MoBr3 (Pmmn) | revTPSS (remark: it relaxed far from the starting structure) | lattice parameter a: 6.077 Å | b lattice parameter: 14.300 Å | c lattice constant: 8.346 Å [expt.: a = 6.077, b = 11.442, c = 6.605 Å (298 K, diffraction, on the paper's own axes)]
LaAl3O6 (C2/c), Y substituting for La, 1 in 4 | HSE06 | lattice parameter a: 10.79 Å | b lattice parameter: 8.838 Å | c lattice constant: 6.156 Å | ⟨d_NN⟩ (dopant site, 8-fold coordination): 2.492 Å | relative change in mean atomic volume: -1.728 %
Rb4PtAs2 (R-3m), Te substituting for As, 1 in 8 | r2SCAN | lattice parameter a: 5.879 Å | c lattice constant: 28.46 Å | average distance from the impurity site to its closest neighbour: 2.630 Å | relative change in mean atomic volume: 1.171 %
Fe3Pd2Ni (Imma), biaxially strained by -0.8% in the (001) plane | PBEsol | lattice parameter a: 3.625 Å | b lattice parameter: 7.302 Å | c lattice constant: 11.20 Å | density ρ: 9.840 g/cc | average nearest-neighbor distance: 2.530 Å | smallest first-neighbour distance of iron: 2.488 Å
Ag2HgSiS3Se (Cm), In substituting for Si, 1 in 4 | r2SCAN | lattice parameter a: 8.132 Å | b lattice parameter: 7.912 Å | c lattice constant: 7.134 Å | ⟨d_NN⟩ (dopant site, 4-fold coordination): 2.493 Å | relative change in mean atomic volume: 2.271 %
Ba3Cr2O8 (R-3m) | PBE0 | lattice parameter a: 5.759 Å | c lattice constant: 21.302 Å [expt.: a = 5.73, c = 21.368 Å (hexagonal (rhombohedral) high-temperature phase, 200 K, hexagonal setting, neutron powder diffraction)]
Y2C3N6 (C2/m), Ag substituting for Y, 1 in 6 | r2SCAN | lattice parameter a: 14.34 Å | b lattice parameter: 3.783 Å | c lattice constant: 5.264 Å | relative change in mean atomic volume: 0.812 %
Ga5Al3Sb8 (R3m) | r2SCAN | lattice parameter a: 4.351 Å | c lattice constant: 85.13 Å | density ρ: 5.010 g/cc | average nearest-neighbor distance: 2.660 Å
KHS (Cmcm), As substituting for S, 1 in 8 | HSE06 | lattice parameter a: 4.705 Å | b lattice parameter: 7.145 Å | c lattice constant: 8.545 Å | average distance from the impurity site to its closest neighbour: 1.533 Å | relative change in mean atomic volume: 2.797 %
ScZrSnC (P-3m1), Lu replacing Sc, sublattice concentration 1/8 | r2SCAN | lattice parameter a: 3.390 Å | c lattice constant: 14.71 Å | ⟨d_NN⟩ (dopant site, 3-fold coordination): 2.358 Å | relative change in mean atomic volume: 0.723 %
C4H10Br2CuN10 (P-1), at 2 GPa | r²SCAN+D3(BJ) | lattice parameter a: 4.986 Å | b lattice parameter: 6.206 Å | c lattice constant: 8.877 Å | density ρ: 2.659 g/cc | average nearest-neighbor distance: 1.287 Å | smallest first-neighbour distance of hydrogen: 1.018 Å [expt.: C4H10Br2CuN10 (P-1): a = 5.222, b = 6.508, c = 9.117 Å (295 K, X-ray powder diffraction, on the paper's own axes)]
SrP3 (C2/m), at 1 GPa | r2SCAN | lattice parameter a: 9.158 Å | b lattice parameter: 7.296 Å | c lattice constant: 5.697 Å | density ρ: 3.431 g/cc | average nearest-neighbor distance: 2.393 Å | smallest first-neighbour distance of strontium: 3.025 Å [expt.: SrP3 (C2/m): a = 9.199 Å (quoted crystal data, on the paper's own axes)]